Calculated properties

At the r2SCAN+D4 level, molybdenite (molybdenum(IV) sulfide) (space group P6_3/mmc, No. 194) shows a volume of 18.3 Å³/atom. When MoS2 (P63/mmc) is measured, the volume is 17.86 Å³/atom (diffraction).